Compound; Space group; Theory; Remark; Result; lab value
lead hydroxychloride; C2/m; r2SCAN+rVV10; -; elastic modulus c46 -1.0 GPa; -
CaY2AlN; P4/mmm; DFT-r2SCAN; -; "elastic modulus c11 171 GPa; elastic modulus c12 51.1 GPa; elastic modulus c13 34.7 GPa; elastic modulus c33 150 GPa; elastic modulus c44 63.7 GPa; elastic modulus c66 77.3 GPa"; -
Ba2CaH6P4O16; P2_1/c; DFT-r2SCAN; -; "elastic modulus c11 96.8 GPa; elastic modulus c12 36.6 GPa; elastic modulus c13 54.6 GPa; elastic modulus c22 64.2 GPa; elastic modulus c23 44.9 GPa; elastic modulus c33 108 GPa"; -
K2NaH2IO6·4H2O; P-1; r2SCAN+rVV10; -; "elastic modulus c11 39.6 GPa; elastic modulus c12 34.1 GPa; elastic modulus c13 18.9 GPa; elastic modulus c22 57.5 GPa; elastic modulus c23 27.6 GPa; elastic modulus c33 70.7 GPa"; -
Na2NHSO3; Pccn; DFT-r2SCAN; -; "elastic modulus c11 58.6 GPa; elastic modulus c12 22.5 GPa; elastic modulus c13 18.3 GPa; elastic modulus c22 50.3 GPa; elastic modulus c23 4.0 GPa; elastic modulus c33 54.2 GPa"; -
In2Rh4YLa; P-6m2; DFT-r2SCAN; -; "elastic modulus c11 171 GPa; elastic modulus c12 95.4 GPa; elastic modulus c13 85.1 GPa; elastic modulus c33 134 GPa; elastic modulus c44 29.6 GPa"; -
C14H12S6; C2/c; r2SCAN+rVV10; -; "elastic modulus c11 38.0 GPa; elastic modulus c12 2.9 GPa; elastic modulus c13 14.0 GPa; elastic modulus c22 19.0 GPa; elastic modulus c23 3.0 GPa; elastic modulus c33 26.3 GPa"; -
β′-ZnCu; -; DFT-r2SCAN; -; "elastic modulus c11 147 GPa; elastic modulus c12 130 GPa; elastic modulus c44 98.0 GPa"; C11 = 129.1 GPa (single crystal), C12 = 109.7 GPa (experiment), C44 = 82 GPa (B2, single crystal, 298 K)
YNi5Si2; Immm; DFT-r2SCAN; -; "elastic modulus c44 53.2 GPa; elastic modulus c55 113 GPa; elastic modulus c66 85.4 GPa"; -
Au3Cu4SrO12; Im-3; DFT-r2SCAN; -; "elastic modulus c11 282 GPa; elastic modulus c12 133 GPa; elastic modulus c44 91.1 GPa"; -
kesterite ZnAg2GeS4; I-4; DFT-r2SCAN; -; elastic modulus c16 -0.3 GPa; -
InMgYLa; F-43m; DFT-r2SCAN; -; "elastic modulus c11 65.3 GPa; elastic modulus c12 40.9 GPa; elastic modulus c44 49.5 GPa"; -
Pt3Sr4Ge; Pmm2; DFT-r2SCAN; -; "elastic modulus c11 62.7 GPa; elastic modulus c12 36.6 GPa; elastic modulus c13 35.1 GPa; elastic modulus c22 73.6 GPa; elastic modulus c23 41.7 GPa; elastic modulus c33 68.3 GPa"; -
Ti2Se2S; R-3m; r2SCAN+rVV10; -; "elastic modulus c11 155 GPa; elastic modulus c12 35.4 GPa; elastic modulus c13 19.8 GPa; elastic modulus c33 58.5 GPa; elastic modulus c44 17.2 GPa; elastic modulus c14 -6.4 GPa"; -
BiNiRhO6; P42nm; r2SCAN+U; -; "elastic modulus c11 200 GPa; elastic modulus c12 153 GPa; elastic modulus c13 132 GPa; elastic modulus c33 369 GPa; elastic modulus c44 81.7 GPa; elastic modulus c66 157 GPa"; -
MnCa2O3; I4/mmm; r2SCAN+U; -; "elastic modulus c11 224 GPa; elastic modulus c12 72.0 GPa; elastic modulus c13 74.5 GPa; elastic modulus c33 239 GPa; elastic modulus c44 80.2 GPa; elastic modulus c66 80.9 GPa"; -
YRuF6; R-3; DFT-r2SCAN; -; elastic modulus c15 -3.8 GPa; -
orthorhombic perovskite terbium orthoferrite; -; r2SCAN+U; -; "elastic modulus c11 320 GPa; elastic modulus c12 147 GPa; elastic modulus c13 149 GPa; elastic modulus c22 289 GPa; elastic modulus c23 130 GPa; elastic modulus c33 308 GPa"; -
Cu7Ag; P-1; DFT-r2SCAN; -; "elastic modulus c24 -9.5 GPa; elastic modulus c25 -6.2 GPa; elastic modulus c26 -27.7 GPa; elastic modulus c34 19.0 GPa; elastic modulus c35 -13.6 GPa; elastic modulus c36 14.6 GPa"; -
CoBiF6; P-1; r2SCAN+U; -; "elastic modulus c45 -0.5 GPa; elastic modulus c46 -12.8 GPa; elastic modulus c56 -16.0 GPa"; -
Eu7Cl2F12; P-6; r2SCAN and HSE06; -; "elastic modulus c11 119 GPa; elastic modulus c12 57.1 GPa; elastic modulus c13 48.9 GPa; elastic modulus c33 109 GPa; elastic modulus c44 32.1 GPa"; -
SnCuYS3; Ama2; DFT-r2SCAN; -; "elastic modulus c11 99.2 GPa; elastic modulus c12 28.3 GPa; elastic modulus c13 14.2 GPa; elastic modulus c22 67.3 GPa; elastic modulus c23 27.7 GPa; elastic modulus c33 85.2 GPa"; -
Ag2NiMg3; P4/mmm; DFT-r2SCAN; -; "elastic modulus c11 102 GPa; elastic modulus c12 64.4 GPa; elastic modulus c13 66.6 GPa; elastic modulus c33 91.4 GPa; elastic modulus c44 61.1 GPa; elastic modulus c66 51.7 GPa"; -
Ba5Pt2O11; C2/c; DFT-r2SCAN; -; "elastic modulus c11 128 GPa; elastic modulus c12 58.1 GPa; elastic modulus c13 68.0 GPa; elastic modulus c22 116 GPa; elastic modulus c23 67.4 GPa; elastic modulus c33 205 GPa"; -
Bi4Y2LaCa; P2/m; r2SCAN+rVV10; -; elastic modulus c46 18.8 GPa; -
CoSc2Si2; C2/m; DFT-r2SCAN; -; "elastic modulus c44 89.1 GPa; elastic modulus c55 78.9 GPa; elastic modulus c66 96.5 GPa; elastic modulus c15 1.2 GPa; elastic modulus c25 -0.6 GPa; elastic modulus c35 5.2 GPa"; -
Ba3Ca4Ag4; Immm; DFT-r2SCAN; -; "elastic modulus c11 28.2 GPa; elastic modulus c12 18.2 GPa; elastic modulus c13 21.2 GPa; elastic modulus c22 32.8 GPa; elastic modulus c23 17.3 GPa; elastic modulus c33 32.7 GPa"; -
Ba2P2O7; P1; DFT-r2SCAN; -; "elastic modulus c45 -4.7 GPa; elastic modulus c46 0.3 GPa; elastic modulus c56 3.0 GPa"; -
Ir2Rh7Ni2; P-1; DFT-r2SCAN; -; "elastic modulus c45 -23.0 GPa; elastic modulus c46 16.0 GPa; elastic modulus c56 -5.0 GPa"; -
TaRuS4; Amm2; r2SCAN+rVV10; elastically unstable; "elastic modulus c11 200 GPa; elastic modulus c12 20.6 GPa; elastic modulus c13 49.0 GPa; elastic modulus c22 44.2 GPa; elastic modulus c23 8.0 GPa; elastic modulus c33 191 GPa"; -
ZnFe4; Fmmm; DFT-r2SCAN; -; "elastic modulus c44 35.4 GPa; elastic modulus c55 92.2 GPa; elastic modulus c66 118 GPa"; -
FeRbSe2; C2/c; r2SCAN+rVV10; -; "elastic modulus c44 3.4 GPa; elastic modulus c55 16.4 GPa; elastic modulus c66 10.8 GPa; elastic modulus c15 -8.2 GPa; elastic modulus c25 -1.1 GPa; elastic modulus c35 -2.9 GPa"; -